First-principles data

V4O5 (P41); r2SCAN+U; atomic volume: 10.5 Å³ per atom
Mg2SnGeP4 (I-4); GGA-PBEsol; atomic volume: 23.4 Å³ per atom
ordered Hf0.125Ti0.875N (Fm-3m); r2SCAN meta-GGA; atomic volume: 9.8 Å³ per atom
Cu4CdZnSn2S8 (P-42m); r2SCAN meta-GGA; atomic volume: 20.5 Å³ per atom
Ba3Rh4Ge16 (I4/mmm); r2SCAN meta-GGA; atomic volume: 20.8 Å³ per atom; vs measured: volume 20.64 Å³/atom (293 K, diffraction)
MgSnSe (R-3m); r2SCAN+rVV10; atomic volume: 29.7 Å³ per atom
Hf3Bi (Pm-3n); r2SCAN+rVV10; atomic volume: 22.1 Å³ per atom
NpN (Fm-3m); MACE-MPA-0 (machine-learned potential); atomic volume: 14.4 Å³ per atom
LiV2I6 (C2); r2SCAN+U+rVV10; atomic volume: 32.5 Å³ per atom
LiMnO2 (I41/a); r2SCANh; atomic volume: 9.1 Å³ per atom; vs measured: LiMnO2 (Pmmn): volume 9.26 Å³/atom (diffraction)
Mg2SnTe2I2 (P-3m1); r2SCAN+rVV10; atomic volume: 31.7 Å³ per atom
CaCuO2 (P4/mmm), -1% uniaxial strain along [100]; GGA-PBEsol; atomic volume: 11.4 Å³ per atom
LiCu3TiTe4 (P-43m); PET-MAD-S 1.6 (machine-learned potential); atomic volume: 25.1 Å³ per atom
Rb2SbF5 (Cmcm); r2SCAN meta-GGA; atomic volume: 18.6 Å³ per atom
Y2Mn5B4 (Fmmm); r2SCAN meta-GGA; atomic volume: 12.6 Å³ per atom
FeAl3 (Cmcm); r2SCAN meta-GGA; atomic volume: 14.1 Å³ per atom
WTeO6 (P21/c); r2SCAN meta-GGA; atomic volume: 12.3 Å³ per atom
YSc4 (I4/mmm); GGA-PBEsol; atomic volume: 25.0 Å³ per atom
HfS (I41md), -3% biaxial strain in the (001) plane; HSE06 hybrid DFT; atomic volume: 16.4 Å³ per atom
Ca2PtGa10 (I4/mmm); r2SCAN meta-GGA; atomic volume: 19.2 Å³ per atom
Nb4Mo3Co2 (P-3m1); GGA-PBEsol; atomic volume: 15.2 Å³ per atom
PdSn3 (Cmce), +2% biaxial strain in the (100) plane; r2SCAN meta-GGA; atomic volume: 23.6 Å³ per atom; vs measured: unstrained PdSn3 (Cmce): volume 22.45 Å³/atom (diffraction)
ZnAl2Te4 (Pnma); HSE06+D3; atomic volume: 29.1 Å³ per atom
Ca4Cu3Ga (Pmc21); r2SCAN meta-GGA; atomic volume: 24.4 Å³ per atom
B3PAsSb (P3m1), -0.8% uniaxial strain along [0001]; r2SCAN meta-GGA; atomic volume: 14.4 Å³ per atom
YbMgTl2 (Fm-3m); r2SCAN meta-GGA; atomic volume: 25.2 Å³ per atom
Au8SnSb2 (P-1); r2SCAN meta-GGA; atomic volume: 20.9 Å³ per atom
Ir2Ga (P2/m); r2SCAN meta-GGA; atomic volume: 14.1 Å³ per atom
LaRhPtIn2 (P4/nmm); r2SCAN meta-GGA; atomic volume: 22.4 Å³ per atom
Sr2Mg2Ag (C2/c); r2SCAN meta-GGA; atomic volume: 31.9 Å³ per atom
LaYCN2O2 (P3m1); HISS+SOC; atomic volume: 15.1 Å³ per atom
Nb6GaPb (Pm-3); GGA-PBEsol; atomic volume: 17.7 Å³ per atom